Computed values

formula, space group, system, method, remark, result, observed
Mg4Sb2O9, P-3c1, "Fe on Mg's site, site 4d at 1/3 2/3 0.31", r2SCAN with HSE06 band edges, -, "zero-phonon line for hole capture in charge state 0 3.42 eV; Franck–Condon shift for hole capture at charge 0 0.90 eV; ⟨ħω⟩ (h⁺ capture, initial q = 0) 72 meV; lower limit of the Huang-Rhys parameter for hole capture at q = 0 12.5; ΔEb (classical, nonradiative hole capture, q = 0) 1.75 eV; peak emission energy Eem for hole capture at charge 0 (if radiative) 2.52 eV", -
Fe2RhSe4, C2/m, -, hybrid DFT (HSE06), -, calculated energy gap 0.00 eV, -
UTcNi2, P4/mmm, -, DFT (r2SCAN), -, absolute value of eQV_zz/h at the nickel nucleus 19.4 MHz; highest pure quadrupole resonance frequency of nickel 9.78 MHz, -
cubic Laves phase NdIr2, -, -, DFT (r2SCAN), -, electronic DOS at the Fermi energy 0.40 per eV per atom, -
Nb5Si4, P4_12_12, -, DFT (r2SCAN), -, Si–Si nearest-neighbor distance 2.44 angstrom; shortest Nb–Si distance 2.49 angstrom, -
Ho8CoIn3, P6_3mc, -, DFT (r2SCAN), -, Ho 5d PDOS at EF (states/eV/Ho atom) 0.078; Co 3d PDOS at EF (states/eV/Co atom) 0.044; In 5s PDOS at EF (states/eV/In atom) 0.003; In 5p PDOS at EF (states/eV/In atom) 0.040, -
Cr3Ni3C, Fd-3m, "double counting: fixed, bands: pbesol, kelvin: 600", "PBEsol+DMFT at 600 K with a fixed double counting, paramagnetic", -, DMFT bandgap Eg in the PM phase 0.0 eV; DMFT mass renormalization 2.27; DMFT-calculated electronic heat capacity coefficient per f.u. 74.7 mJ/(mol K²); largest PM-state long-lived site magnetic moment along one axis calculated with DMFT 1.39 μ_B; largest instantaneous local magnetic moment along one axis from DMFT 2.45 μ_B, -
NO2, P-1, under 8 GPa pressure, rVV10, without LO-TO splitting, highest Γ-point phonon frequency 1677 cm⁻¹, NO2 (Im-3) at ambient pressure: highest zone-centre phonon 1724 cm⁻¹ (Raman)
Mg4ZrPt5, P4/mmm, -, DFT (r2SCAN), -, net magnetization 0.00 Bohr magnetons per atom, -
NiSi2, Fm-3m, -1.5% biaxial strain in the (110) plane, DFT (PBEsol), without LO-TO splitting, highest Γ-point phonon frequency 353 cm⁻¹, -
C in place of Si at the interface of C54-TiSi2(111) on Si(001), -, 1.12×10¹⁴ per cm², DFT (r2SCAN), another sort of site lies lower; a lone dopant may differ; an idealized interface; this method failed its lab check, "interfacial substitutional (Si site) energy offset from the main interface site 0.75 eV; substitutional impurity energy on the Si site in bulk C54-TiSi2, relative to the main interface site 2.71 eV; E(interstitial, bulk C54-TiSi2) − E(main interface site) 2.02 eV", -
GeSbTe3, R3m, -, PBEsol + SOC, -, ρ(300 K) 33.0 μΩ cm, -
CuAu-ordered In0.5Ga0.5P, -, for T = 600 K, DFT (r2SCAN), -, median free path of the heat carriers 200 nm; median group velocity of heat-carrying phonons 2.6 km/s; median relaxation time τ of the heat carriers 74 ps, -
Fr2CaH4, I4/mmm, -, hybrid DFT (HSE06), -, calculated energy gap 3.69 eV, -
La3Ag7Si4, C2/m, -, DFT (r2SCAN), -, absorptive part ε2 of the interband dielectric function averaged from 800 to 2500 nm 30, -
Mo2Ni8Pd, C2/m, -, DFT (r2SCAN), -, worst-axis ρ0λ 17.2 ×10⁻¹⁶ Ω m²; transport spin polarisation -1 %, -
Ag2CdSnSeS3, Cm, -, r2SCAN + SOC, "The undoped crystal's own electrons and holes change the coefficient by 10 μV/K or more up to 10¹⁸ per cm³ at 600 K and up to 10¹⁹ at 900 K, and the second set's often at heavier doping and lower temperature too. Those values, of which some even have their sign reversed, hang on the gap, and on giving electrons and holes the same relaxation time. r2SCAN usually makes a gap too narrow. HSE06 gives these bands a gap of 1.14 eV", "σ/τ (no doping, third principal direction, T = 300 K) 5.9e-05 ×10¹⁸ per Ω m s; σ/τ (no doping, third principal direction, T = 600 K) 0.028 ×10¹⁸ per Ω m s; σ/τ (no doping, third principal direction, T = 900 K) 0.28 ×10¹⁸ per Ω m s", -
BeGeF6, R-3, (01-12)-oriented surface, DFT (r2SCAN), -, surface formation energy 0.25 J m-2, -
ScCo2Al, Fm-3m, -, DFT (r2SCAN), -, bare conduction-electron plasma energy Ep 3.25 eV; lowest plasmon energy ħω_pl 15.83 eV; solar absorptance αs (opaque) 48 %; luminous transmittance T_lum for a 10 nm thin film 25 %; absorptive part ε2 of the interband dielectric function averaged from 800 to 2500 nm 23, -
orthorhombic SiS2, -, -, r2SCAN0, -, ΔHf -0.81 eV atom⁻¹, "formation enthalpy -250.6 kJ/mol, or -0.8658 eV/atom (298 K)"
Y3Bi2As, P-3m1, -, r2SCAN+rVV10, -, Y 4d electron count per atom (filled states) 1.9; Bi 6s electron count per atom (filled states) 1.6; centre of gravity of the occupied Bi 6s states with respect to the Fermi energy -10.73 eV; Bi 6p electron count per atom (filled states) 3.9; centre of gravity of the occupied Bi 6p states with respect to the Fermi energy -2.18 eV; As 4s electron count per atom (filled states) 1.5, -
beta-NaFeO2-type LiInS2, -, -, DFT (r2SCAN), -, compression modulus 40 GPa, -
AgPd2F11, Ibam, -, r2SCAN+rVV10, -, E_hull 71 meV atom⁻¹; crystal binding energy relative to isolated atoms 2.82 eV atom⁻¹; calculated density 4.15 g/cm3, -
Ca3YAl8, P3m1, -, DFT (r2SCAN), -, volume-normalised absorption cross-section of a small spherical particle in water over 400–700 nm 14 μm²/μm³; volume-normalised absorption cross-section of a small spherical particle in water over 700–1350 nm 5.5 μm²/μm³, -
"non-crystalline silicon barium aluminum oxide (Ba/(Si+Ba+Al) = 0.25, Al/(Si+Ba+Al) = 0.06)", -, -, r2SCAN+rVV10, a learned potential made the glass, mass density (ρ) 3.19 g/cm3, -
Cd3O2S, Cc, -, r2SCAN + SOC, "The undoped crystal's own electrons and holes change the coefficient by 10 μV/K or more up to 10¹⁹ per cm³ at 600 K and up to 10²⁰ at 900 K, and the second set's often at heavier doping and lower temperature too. Those values, of which some even have their sign reversed, hang on the gap, and on giving electrons and holes the same relaxation time. r2SCAN usually makes a gap too narrow. HSE06 gives these bands a gap of 1.14 eV", undoped conductivity σ divided by scattering time τ at 300 K 0.00053 ×10¹⁸ per Ω m s; undoped conductivity σ divided by scattering time τ at 600 K 0.095 ×10¹⁸ per Ω m s; undoped conductivity σ divided by scattering time τ at 900 K 0.65 ×10¹⁸ per Ω m s, -
PbGd2F8, C2/m, -, DFT (r2SCAN), -, cell volume per atom 13.9 Å³ per atom, -
CsK3Zn2H8, P-3m1, -, r2SCAN shifted to the HSE06 gap, -, optical absorption edge at 1 μm⁻¹ (direct transitions only) 3.84 eV; calculated E_onset − Eg 0.02 eV; optical absorption edge at 10 μm⁻¹ (direct transitions only) 4.70 eV; optical absorption coefficient for vertical transitions at a wavelength of 589 nm 0.00 per μm; photovoltaic efficiency limit of a 0.5 μm film from direct optical transitions 0.2 %, -
YTi2N3, I4/mmm, under 1.5 GPa pressure, SevenNet-0 (machine-learned potential), -, lowest zone-centre optic mode frequency (negative when imaginary) 154.8 cm⁻¹, -
Cs2SnI5Br, I4mm, -, hybrid DFT (HSE06), -, calculated energy gap 0.88 eV, "Cs2SnI5Br (alloy, Fm-3m): optical gap 1.38 eV (film, UV-vis-NIR absorption edge)"
NaLi3Te2, P-4m2, -, PBEsol+D3, -, lowest zone-centre optic mode frequency (negative when imaginary) 65.39 cm⁻¹, -
Rb2(N3)I, P4/mbm, -, r2SCAN + SOC, -, spin splitting ΔEVB 0.00 meV; spin-splitting coefficient αVB 0.00 eV Å; spin-splitting energy ΔE (CB) 0.00 meV; coefficient α of the linear-in-k spin splitting in the conduction band 0.00 eV Å, -